First-principles data

Formula	Symmetry	lab value	Method	Lattice thermal conductivity along a at 300 K by the Boltzmann equation in r2SCAN [W/(m K)]	Lattice thermal conductivity along b at 300 K by the Boltzmann equation in r2SCAN [W/(m K)]	Lattice thermal conductivity along c at 300 K by the Boltzmann equation in r2SCAN [W/(m K)]	Free path beyond which half of the heat is carried at 300 K by the Boltzmann equation in r2SCAN [nm]	Mean lattice thermal conductivity with one isotope of each element at 300 K by the Boltzmann equation in r2SCAN [W/(m K)]	Share of the heat-carrying phonons' scattering that is by four-phonon collisions at 300 K by the Boltzmann equation in r2SCAN [%]
HgZnTe2	I-42d	-	r²SCAN	1.03	1.03	1.14	48.3	1.07	29.3
K4Hf5O12	P-3m1	-	r²SCAN	4.47	4.47	3.11	23.2	4.03	8.0
Ca2CdSe3	Cc	-	r2SCAN+rVV10	1.82	1.56	1.90	11.2	1.77	15.6
Be2PtS3	P-4m2	-	r²SCAN	61.26	61.26	11.08	116.1	46.47	4.5
2H-gallium phosphide	-	GaP (F-43m): thermal conductivity = 77 W/(m K) (300 K, handbook value), thermal conductivity = 110 W/(m K) (300 K)	r²SCAN	111.19	111.19	103.86	1081.2	119.81	19.0
cadmium selenide (CdSe)	P3_221	CdSe (hexagonal, P63mc): thermal conductivity = 6.9 W/(m K) (single crystal, along c, undoped); CdSe (hexagonal, point group 6mm, P63mc): thermal conductivity = 6.2 W/(m K) (single crystal, in the basal plane, 293 K)	r2SCAN+rVV10	0.70	0.70	0.79	2.8	0.73	30.0
Ru2Ge3	Pbcn	-	r²SCAN	2.30	2.57	3.20	29.1	2.77	7.8
MgZn2P2	P-3m1	-	r²SCAN	3.81	3.81	2.61	19.5	3.46	10.0
BaCaMgSb2	Cmc2_1	-	r2SCAN+rVV10	2.80	2.02	1.67	28.0	2.19	9.4